DFT (r2SCAN) predicts that RbBeF$_3$ (Cmc2$_1$) has a cell volume per atom of 16.1 A^3/atom.
DFT (r2SCAN) gives rock salt NaBr (6 GPa) a reciprocal of the direction-averaged inverse hole effective mass of 0.841 m₀.
r²SCAN+rVV10 predicts that In$_2$BN (Pma2) has a formation energy per atom of -0.63 eV/atom.
DFT (PBE) gives SrGaSiH (P3m1) a formation energy per atom of -0.40 eV/atom.
r²SCAN+rVV10 gives Nb2I3Br5 (Cm) a cell volume per atom of 31.9 A^3/atom.
r²SCAN+rVV10 gives TiSiN$_2$F (R3m) a calculated bandgap of 0.00 eV.
PET-OMat-S (machine-learned potential) gives InAuAgSb (P3m1) (remark: without LO-TO splitting) an ω$_{max}$(Γ) of 160 cm^-1.
DFT (PBEsol) gives ZnGeN2 (R-3m) a frequency of the lowest Γ-point optical mode (negative values denote imaginary frequencies) of 92.67 cm^-1, a Tr(κ$_L$)/3 at room temperature of 6.056 W m-1 K-1, an in-plane (⊥ c) lattice thermal conductivity at room temperature of 7.192 W m-1 K-1 and an orientation-averaged phonon thermal conductivity at room temperature for isotopically pure material of 6.147 W m-1 K-1.
r²SCAN+rVV10 gives V$_2$O$_5$ (P4/n) a theoretical density of 3.58 g/cm3, an energy above the convex hull of competing phases of -63 meV per atom and a cohesive energy of 5.95 eV/atom. As measured, V2O5 (Pmmn) has a density of 3.357 g/cm³. As measured, V2O5 (orthorhombic, Pmmn) has a cohesive energy of 3802 kJ/mol (atomization energy at 0 K).
Our DFT code (r²SCAN) predicts that beryllium-doped BP with a dopant concentration of 10^18.54 cm⁻³, annealed at 700 °C after growth at 1100 °C, an anion share of 1 and a hydrogen partial pressure of 10^−1 bar (remark: in holes, at the solubility limit) has a common logarithm of the doping limit per cubic centimetre of 18.01.
PET-OMAD-S+D3(BJ) (machine-learned potential) gives a two-dimensional crystal of NbS$_2$Cl$_2$ (C2/m) (layer count 2) a cleavage energy of 0.45 J/m2.
r²SCAN+D4 predicts that Bi$_2$Ti$_2$S$_5$ (P$\bar{3}$m1) has a width of the photon-energy interval showing hyperbolic behaviour of 0.03 eV, a CIELAB chroma C*$_{ab}$ of 4, a L* colour parameter of 77, a redness (a*) of -4, a b* component in CIE L*a*b* color space of 2 and a smallest principal value of ħω_p of 0.98 eV.
hybrid DFT (HSE06) predicts that ScAlO$_3$ (R3c) has a calculated smallest direct band-gap energy E$_g$,dir of 6.80 eV.
r²SCAN+rVV10 predicts that CuZrF$_6$ (P$\bar{1}$) has a total magnetic moment per atom of 0.00 μB/atom.
PET-OMat-S (machine-learned potential) predicts that Ru3Co6Cu5 (P3m1) has a bulk modulus B of 177 GPa.
hybrid DFT (HSE06) predicts that PbBr$_2$ (Pnnm) has a calculated bandgap of 3.31 eV. Measurements on PbBr2 (Pnma) find a band gap of 4.1 eV (8 K, two-photon excitation spectroscopy).
DFT (PBEsol) predicts that LiPtAl$_2$ (Fm$\bar{3}$m) (remark: without LO-TO splitting) has an ω$_{max}$(Γ) of 431 cm^-1.
DFT (PBE) gives Ta$_3$RhB$_4$ (Pmmm) (without spin polarization) a cell volume per atom of 10.9 A^3/atom.
DFT (r2SCAN) predicts that Fe3Mo5N8 (R3m) has a theoretical density of 8.04 g/cm3, an energy above the convex hull of competing phases of 90 meV per atom and a cohesive energy of 5.40 eV/atom.
PBE0@PBE gives 3C-SiC (F-43m) a calculated bandgap of 2.89 eV. In the lab, it shows a band gap of 2.3 eV.
PBEsol+DMFT at 600 K with a fixed double counting, paramagnetic gives LaCo$_3$Cu$_2$ (P6/mmm) (double counting: fixed, kelvin: 600) a band gap of the paramagnetic state from DMFT of 0.0 eV, a correlation-induced mass enhancement calculated with DMFT of 2.8, a γ$_{DMFT}$ per f.u. of 112.3 mJ/(mol K²), a DMFT long-time local moment along one axis in the paramagnetic state, maximum over sites of 0.9 μB and a largest DMFT instantaneous on-site magnetic moment (z component) of 1.62 μB.
DFT-LDA gives Ba (I4/mmm) a DOS within ~0.4 eV of E$_F$ of 1.137 states/eV per atom, a Hill-averaged shear modulus G$_H$ of 11.38 GPa, a Young's modulus (Voigt–Reuss–Hill average) of 25.92 GPa, an E − E$_{bcc}$ of -4.04 meV per atom and a Voigt-Reuss-Hill Poisson ratio ν$_{VRH}$ of 0.139. Experimentally, Ba (A2, Im-3m) has a Poisson's ratio of 0.28 (298 K). Experimentally, Ba (Im-3m) has a shear modulus of 4.84 GPa. Experimentally, Ba (bcc, Im-3m) has a Young's modulus of 12.4 GPa.
DFT (r2SCAN) predicts that Rb$_2$CaMgF$_6$ (Fm$\bar{3}$m) has a total magnetic moment per atom of 0.00 μB/atom.
r²SCAN+U gives Na$_2$CoF$_6$ (P$\bar{3}$1m) a ΔE for F$_2$ release of 1.25 eV per molecule and a weight fraction released as F$_2$ in the first step of 8.7 %.
hybrid DFT (HSE06) gives YGaSb$_2$O$_8$ (P2/c) a total magnetic moment per atom of 0.00 μB/atom.
DFT (PBEsol) gives HfTaC$_2$ (P4/nmm) (periodic 2/2 multilayer) a calculated bandgap of 0.00 eV.
G0W0 from r²SCAN predicts that LiNbO3-type ZnTiO3 (R3c) has a minimum direct gap from r²SCAN-based G₀W₀ of 4.94 eV and a difference between the direct and fundamental band gaps (G0W0 from r2SCAN) of 0.06 eV. When ZnTiO3 (R-3) is measured, the band gap is 3.1 eV.
DFT (PBE) predicts that SrLaScO4 (Aem2) has a cell volume per atom of 15.0 A^3/atom.
r²SCANh predicts that Sr$_2$TiSnO$_6$ (I4/m) has a calculated smallest direct band-gap energy E$_g$,dir of 4.58 eV, a calculated energy gap including spin-orbit interaction of 4.56 eV, a theoretical density of 5.83 g/cm3 and an energy above the convex hull of competing phases of 7 meV per atom.
DFT (r2SCAN) predicts that SrAu$_3$Hg$_2$ (P6/mmm) has a total magnetic moment per atom of 0.00 μB/atom.
VASP (PBEsol) predicts that GeO2, doped with 10^15 cm⁻³ Al, grown at 950 °C with anion share 1 and 10^0 bar of hydrogen, annealed at 950 °C (remark: hydrogen from H2 or its compound with the anion, whichever gives it the lower chemical potential; an upper limit) has a log10 of the compensating charge concentration in cm⁻³ of 12.
DFT (PBEsol) gives zinc blende AlAs (uniaxial strain ∥ [110]: -3.6%) a frequency of the lowest Γ-point optical mode (negative values denote imaginary frequencies) of 356.9 cm^-1, a Tr(κ$_L$)/3 at room temperature of 68.64 W m-1 K-1 and an orientation-averaged phonon thermal conductivity at room temperature for isotopically pure material of 68.64 W m-1 K-1. Measurements on unstrained AlAs (F-43m) find a thermal conductivity of 0.91 W/(cm K).